C₆H₆CaCl₂N₂O (Pc) by r²SCAN+rVV10 shifted to the HSE06 gap → E_onset (direct absorption, α = 1/μm) 5.10 eV, theoretical absorption onset relative to the band gap 0.31 eV, E_onset (direct absorption, α = 10/μm) 5.23 eV, direct contribution to the absorption coefficient at 589 nm 0.00 per μm, photovoltaic efficiency limit of a 0.5 μm film from direct optical transitions 0.0 %
CsNbOBr₄ (C2) by HSEsol → theoretical energy gap 2.92 eV
CaMg₂Au (Cmcm) by PBEsol + SOC → maximum phonon energy 32 meV
diamond cubic silicon by HSE06+D3 → isotropic shear modulus 69.9 GPa, E (polycrystalline average) 171 GPa, Poisson coefficient ν in the isotropic approximation 0.220, elastic modulus C11 173 GPa, elastic modulus C12 66.2 GPa, elastic modulus C13 66.2 GPa [measured: shear modulus 66.6 GPa (isotropic aggregate from single-crystal data), Young's modulus 179 GPa, Poisson's ratio 0.27 (298 K), C11 166 GPa (diamond, ultrasonic wave propagation), C12 63.9 GPa (diamond cubic, single crystal, 300 K, picosecond acoustics phonon imaging), C13 63.9 GPa (single crystal, literature standard; sample axes, axes 1 and 2 not cube axes)]
DyMoB₄ (Pbam) by r2SCAN → bulk modulus 224 GPa
Ba₂ZnSi₂S₇ (C2/c) by r²SCAN+rVV10 → average Bader volume of Ba 27.8 Å3, average Bader volume of Zn 12.7 Å3, average Bader volume of Si 6.0 Å3, average Bader volume of S 31.4 Å3
geikielite (magnesium titanate) (R3̄) by r²SCANh → elastic modulus C33 292 GPa, elastic modulus C44 88.2 GPa, elastic modulus C66 103 GPa
WCdInF₆ (P312) by PET-OMat-S (machine-learned potential) (remark: doubtful: it relaxed to a cell whose proportions differ from the given one's by over 8%; without LO-TO splitting) → top zone-centre optical mode 648 cm^-1
Nb₃Au₂ (I4/mmm), chromium-on-gold substitution (CrAu), 1 in 10 by r2SCAN → ΔE_sub 1.13 eV
BaAgZnF₆ (C2) by HSE06 → theoretical minimum direct band gap 2.94 eV
CaMg6Zn2 (P4/mmm) by r2SCAN (remark: metallic, and in good metals electrons carry most of the heat) → bulk/shear modulus ratio 2.53, speed of sound (longitudinal) 4.93 km/s, transverse sound velocity 2.51 km/s, mean sound speed 2.81 km/s, Debye temp. 297 K, glass limit of κ_lat 0.69 W/(m K)
NiFe2V3(PO4)6 (P1) by HSE06 → theoretical energy gap 1.33 eV
Ca₃ZnPu₂N₆ (C2/m) by r2SCAN → electron density-of-states effective mass 10 m_0, effective density of states in the conduction band at room temperature 8e+20 per cm³, energy separation to the next conduction band of the same spin 0.01 eV, effective mass of holes 3.3 m_0, effective hole mass for density of states calculations 7.8 m_0, VB effective density of states at room temperature 5.5e+20 per cm³
TlIn4I5 (C2/m), Pb substituting for In (site 2 of 2), 1 in 12 by HSE06 (remark: doubtful: it includes the strain energy of another functional's geometry) → ΔE_sub 1.30 eV
monoclinic Pt₃Si, +0.75% biaxial strain in the (001) plane by r2SCAN → lattice parameter a 7.736 angstrom, b-axis lattice constant 7.919 angstrom, c lattice constant 5.383 angstrom, D_calc 17.01 g/cm³, mean nearest-neighbour distance 2.385 angstrom, smallest first-neighbour distance of platinum 2.342 angstrom [measured: Pt3Si (C2/m): a = 7.724, b = 7.767, c = 5.39 Å (on the paper's own axes); unstrained Pt3Si (α, low-temperature, GePt3 type, C2/m): density 17.56 g/cm³]
MgVI₄ (R3̄m) by r²SCAN+D3(BJ) → V/N 33.4 A^3/atom
YCu₅(0001) on top of cadmium fluoride (111) by r²SCAN+rVV10 (remark: this method failed a lab check: work of separation) → W_sep 1.54 J m⁻²
Pd2GeSb (Pmc21) by PET-OMAD-S (machine-learned potential) (remark: without LO-TO splitting) → top zone-centre optical mode 208 cm^-1
CrPt₅ (P6̄2m) by r2SCAN → density of electronic states at εF 1.19 per eV per atom
C₁₂H₈INO₂ (Fdd2) by r²SCAN+rVV10 → elastic constant C11 15.1 GPa, elastic constant C12 13.0 GPa, elastic constant C13 3.9 GPa, elastic constant C22 15.3 GPa, elastic constant C23 2.3 GPa, elastic constant C33 95.5 GPa
Sc₃AsN (Cmcm) by r2SCAN → G 87 GPa, Young's modulus 209 GPa
ScGa/zinc selenide (001) Schottky junction by r2SCAN → interfacial energy per unit area (γ_int) -1.09 J m⁻²
MgPdPt₂O₆ (Cmmm) by HSE06 → theoretical minimum direct band gap 2.17 eV, theoretical band-gap energy (incl. SOC) 2.18 eV, theoretical smallest same-k valence-to-conduction gap with SOC 2.18 eV
CuAlTe2 (I-42d), -1.6% biaxial strain in the (001) plane by PET-OMat-S (machine-learned potential) → E_strain 2.720 meV atom⁻¹, mean in-plane stress σ∥ (positive = tensile) -0.965 GPa
Ni₄Ir (I4/m), (121) slab by RPBE → DFT-RPBE adsorption energy E_ads of O 0.43 eV
ScRh₆Ir (Fm3̄m) by r2SCAN → reflectivity for light of wavelength 450 nm 68 %, reflectivity for light of wavelength 550 nm 78 %, reflectivity for light of wavelength 633 nm 79 %, reflectivity for light of wavelength 650 nm 79 %
SrMg₃Zn (P2₁/m) by r2SCAN → V/N 25.8 A^3/atom
I4/mmm Ba2ZrO4(001) on Fd-3m ZnCr2O4(100) by r²SCAN+rVV10 → shortest interfacial contact distance 1.84 angstrom, interface dipole potential -2.87 eV
Ta2O5 (Cm), at 300 K by r2SCAN → wavenumber below which modes carry 50% of the heat in a polycrystal with 100 nm grains 66 cm^-1, wavenumber below which modes carry 90% of the heat in a polycrystal with 100 nm grains 339 cm^-1
ZrPdIn₂ (Cmcm) by r2SCAN → enthalpy of formation -0.48 eV atom⁻¹
Ni2MoO5 (P-1) by r²SCAN+U → enthalpy of formation -1.50 eV atom⁻¹
cobalt monosilicide (111) on top of SmSI(0001) by r²SCAN+rVV10 (remark: this method failed a lab check: work of separation) → W_sep 0.47 J m⁻²